{"formula": "tetragonal BaCa4Zn", "sg": "P4/mmm", "xc": "r²SCAN", "volume per atom [Å³/atom]": 39.5}
{"formula": "hexagonal NaAlAsH", "sg": "P6_3mc", "case": "pressure: 12 GPa", "xc": "r²SCAN", "volume per atom [Å³/atom]": 15.0}
{"formula": "orthorhombic antiperovskite Ca3SiO", "sg": "Pnma", "xc": "Meep, on r2SCAN with the gap of HSE06", "polarization extinction ratio (PER) of the wire grid at 365 nm [dB]": 26.4, "TM transmittance of the wire-grid polarizer at 365 nm [%]": 66}
{"formula": "monoclinic Sn4SI6", "sg": "C2/m", "xc": "r2SCAN+rVV10", "volume per atom [Å³/atom]": 35.8, "experimental value": "volume = 35.67 Å³/atom (diffraction)"}
{"formula": "monoclinic Zr4ZnIn", "sg": "C2/m", "xc": "r²SCAN", "Re(ε) at 633 nm": 0.83, "absorptive part ε_2 of the complex permittivity for 633 nm light": 20}
{"formula": "tetragonal LaTa2Sn2", "sg": "I4/mmm", "case": "in the LaTa2Ge2 lattice", "xc": "rMS-RPBEl", "density of states N(E) averaged over approximately E_F ± 0.2 eV [states/eV per atom]": 0.340}
{"formula": "LaBiO3", "sg": "R3c", "xc": "r2SCAN+rVV10", "largest eigenvalue of κ_lat (r2SCAN, phonon BTE, T = 300 K) [W/(m K)]": 2.81}
{"formula": "PbSO3", "sg": "P21/m", "xc": "r²SCAN", "rate of change of the band gap with pressure [meV/GPa]": 55.9, "computed ∂E_g/∂(ln V) [eV]": -3.27, "computed direct-gap volume deformation potential a_V [eV]": -3.27, "hydrostatic bulk modulus [GPa]": 58.4}
{"formula": "tetragonal YMgGa6", "sg": "P4/mmm", "xc": "r²SCAN", "ω_p [eV]": 7.33, "r.m.s. Fermi speed [×10⁵ m/s]": 9.89, "ρλ [×10⁻¹⁶ Ω m²]": 9.40, "smallest intraband plasma frequency [eV]": 7.25, "ω_p,max [eV]": 7.51, "ρ × λ (best axis) [×10⁻¹⁶ Ω m²]": 8.89}
{"formula": "SrGa2S4", "sg": "Fddd", "case": "at 600 K", "xc": "r²SCAN", "third-order force as a percentage of the second-order force for classical thermal displacements": 24, "% of heat-carrying phonon scattering from 4ph processes": 9, "percentage contribution of tunneling to thermal conductivity": 21}
{"formula": "monoclinic KC2N3", "sg": "P2_1/c", "xc": "r²SCAN", "convex hull distance ΔE_hull [meV atom⁻¹]": 0.0, "energy of cohesion [eV atom⁻¹]": 5.33, "density [g/cm^3]": 1.92}
{"formula": "monoclinic C6H10Ba2O12S2", "sg": "P2_1/m", "xc": "r2SCAN+rVV10", "electron effective mass [m_0]": 5.10}
{"formula": "rhombohedral BiInSe3", "sg": "R3m", "case": "Se(i), growth conditions giving the lowest defect formation energy", "xc": "r2SCAN+rVV10 with HSE06 band edges", "remark": "further charges may be stable", "formation energy with the Fermi level at midgap [eV]": 1.64}
{"formula": "monoclinic Ba3CoMn2O9", "sg": "C2/m", "xc": "r2SCAN + SOC", "Co orbital moment for magnetization along [0.82 0 1] [Bohr magnetons]": 0.042, "Mn orbital moment for magnetization along [0.82 0 1] [Bohr magnetons]": -0.017, "Co orbital magnetic moment (spin quantization axis along b) [Bohr magnetons]": 0.037, "Mn orbital magnetic moment (spin quantization axis along b) [Bohr magnetons]": -0.015}
{"formula": "Pd9Si2", "sg": "Pnma", "xc": "r²SCAN", "remark": "without LO-TO splitting", "highest-frequency Γ mode without LO–TO splitting [cm^-1]": 395}
{"formula": "tetragonal MgZrZn", "sg": "P4/nmm", "case": "+4.5% shear, axes [100] and [001]", "xc": "SOGGA11", "density of states N(E) averaged over approximately E_F ± 0.2 eV [states/eV per atom]": 0.608, "E(ε) − E(0) [meV atom⁻¹]": 6.415, "shear stress component [GPa]": 2.160}